Computed values

1. NaCuAgPS4 [I-4, No. 82]: PBEsol mean electronic dielectric constant ε∞ 6.808, orientationally averaged refractive index in the long-wavelength limit 2.609
2. C18H6Mg3O12 [R-3, No. 148]: r2SCAN+rVV10 DOS effective mass md* of the conduction band 11 m0, 300 K effective density of conduction-band states NC 9.7e+20 cm^-3, energy separation to the next conduction band 0.01 eV, effective hole mass 11 m0, effective hole mass for density of states calculations 13 m0, NV (300 K) 1.1e+21 cm^-3
3. Al4As2O9 [Pbam], holes: r2SCAN with spin–orbit coupling Seebeck coefficient S at T = 600 K and doping concentration 1e+18 cm⁻³ 806 uV/K, Seebeck coefficient S at T = 600 K and doping concentration 1e+19 cm⁻³ 607 uV/K, Seebeck coefficient S at T = 600 K and doping concentration 1e+20 cm⁻³ 409 uV/K, Seebeck coefficient S at T = 600 K and doping concentration 1e+21 cm⁻³ 212 uV/K
4. Ca3AuAl3Sn2 [P-62m]: r2SCAN bulk modulus 60 GPa
5. Ag2MnAuCl6 [P1, No. 1]: r2SCAN+U+rVV10 total magnetic moment per atom 0.40 Bohr magnetons per atom
6. La6RuRh2Pt [R3, No. 146]: r2SCAN bulk modulus 49 GPa
7. Cs2AlBSe4 [C2, No. 5]: r2SCAN+rVV10 E_above_hull 43 meV/atom, crystal binding energy relative to isolated atoms 3.86 eV atom⁻¹, density 4.11 g/cm3
8. BaSr2S3 [Immm, No. 71], Sc_Sr center, 1 in 10: PBEsol calculated width of the largest electronic gap close to EF 2.016 eV, calculated highest occupied to lowest unoccupied eigenvalue gap 0.000 eV
9. YNi2In3 [P6/mmm, No. 191]: r2SCAN unscreened free-electron (Drude) plasma energy 5.01 eV, lowest principal unscreened plasma frequency 4.93 eV, lowest plasmon frequency 12.85 eV, solar energy absorption of an opaque layer 44 %, T_lum (film thickness 10 nm) 25 %, energy width ΔE of the hyperbolic window 0.00 eV
10. YScW2N6 [C2/c, No. 15], n-type conduction: HSE06 with spin–orbit coupling Seebeck coefficient S at T = 600 K and doping concentration 1e+18 cm⁻³ -668 uV/K, Seebeck coefficient S at T = 600 K and doping concentration 1e+19 cm⁻³ -470 uV/K, Seebeck coefficient S at T = 600 K and doping concentration 1e+20 cm⁻³ -275 uV/K, Seebeck coefficient S at T = 600 K and doping concentration 1e+21 cm⁻³ -104 uV/K
11. barium hexafluorohafnate [Cmme, No. 67]: r2SCAN modulus of elasticity in shear 28.6 GPa, Young's modulus of elasticity 75.2 GPa, ν 0.31, density 6.01 g/cm3, bulk modulus of elasticity 58.7 GPa, universal elastic anisotropy (AU) 4.0
12. Rb2PuZrSe4 [P2/m]: r2SCAN+rVV10 mean Rb Bader volume 27.7 Å^3, mean Pu Bader volume 21.9 Å^3, mean Zr Bader volume 15.1 Å^3, mean Se Bader volume 35.4 Å^3
13. NaAlOS [Pmc21, No. 26]: r2SCAN m*h,a 1.6 m0, hole effective mass along c 1.9 m0, m*h,b 2.0 m0
14. Dy3FeGaS7 [P63, No. 173]: r2SCAN (remark: 4f levels left out) density 5.66 g/cm3
15. barium hexafluorosilicate [R-3m, No. 166]: r2SCAN mh (∥ ab) 2.7 m0, hole effective mass along c 8.1 m0
16. Y2ScAlO6 [R-3, No. 148], -0.8% uniaxial strain along [0001]: LDA average volume per atom 10.8 Å^3/atom
17. Mg8PdAu2 [Immm, No. 71]: r2SCAN energy width ΔE of the hyperbolic window 0.00 eV, average interband dielectric loss factor ε″ over the 800–2500 nm band 40
18. Bi4GeSe7 [P-3m1, No. 164], p-type transport: r2SCAN with spin–orbit coupling (remark: The undoped crystal's own electrons and holes change the coefficient by 10 μV/K or more up to 10¹⁸ per cm³ at 300 K, up to 10¹⁹ at 600 K and up to 10²⁰ at 900 K, and the second set's often at heavier doping and lower temperature too. Those values, of which some even have their sign reversed, hang on the gap, and on giving electrons and holes the same relaxation time. r2SCAN usually makes a gap too narrow. HSE06 gives these bands a gap of 0.23 eV) Seebeck coefficient S at T = 900 K and doping concentration 1e+20 cm⁻³ 231 uV/K, Seebeck coefficient S at T = 900 K and doping concentration 1e+21 cm⁻³ 121 uV/K
19. MgCoMnF6 [P-31c, No. 163]: r2SCAN+U modulus of elasticity in shear 39.3 GPa, Young's modulus of elasticity 104 GPa, ν 0.32, density 3.95 g/cm3, bulk modulus of elasticity 93.0 GPa, universal elastic anisotropy (AU) 0.53
20. ZrRhPdZn [F-43m, No. 216]: r2SCAN unscreened free-electron (Drude) plasma energy 5.12 eV, lowest plasmon frequency 13.48 eV, solar energy absorption of an opaque layer 44 %, T_lum (film thickness 10 nm) 35 %, average interband dielectric loss factor ε″ over the 800–2500 nm band 28
21. RuNi(11-20) [P3m1, No. 156], 5.2 Å film: HSEsol density of states within about 0.2 eV of the Fermi energy 0.400 states/eV per atom, spin polarization near the Fermi level -9.88 %, largest atomic spin magnetic moment 2.071 μB
22. Cs2CrAs2 [Ibam]: r2SCAN with spin–orbit coupling magnetocrystalline anisotropy K 0.11 MJ/m³, magnetocrystalline energy 0.12 meV per magnetic atom, magnetic polarization J (spin only) 0.13 T
23. La on ZnS(110): r2SCAN with HSE06 band edges (remark: this method failed a lab check: a barrier's change between two contacts on one III–V crystal; this method failed a lab check: a barrier's change between two nitrides or other such compounds on Si or Ge) Schottky barrier to the conduction band 0.83 eV, Schottky barrier to the valence band 2.53 eV
24. ZnCr2Se4 [Fd-3m, No. 227]: LDA calculated band-gap energy 0.20 eV [observed: band gap 1.28 eV (cubic normal spinel, single crystal, 300 K, optical)]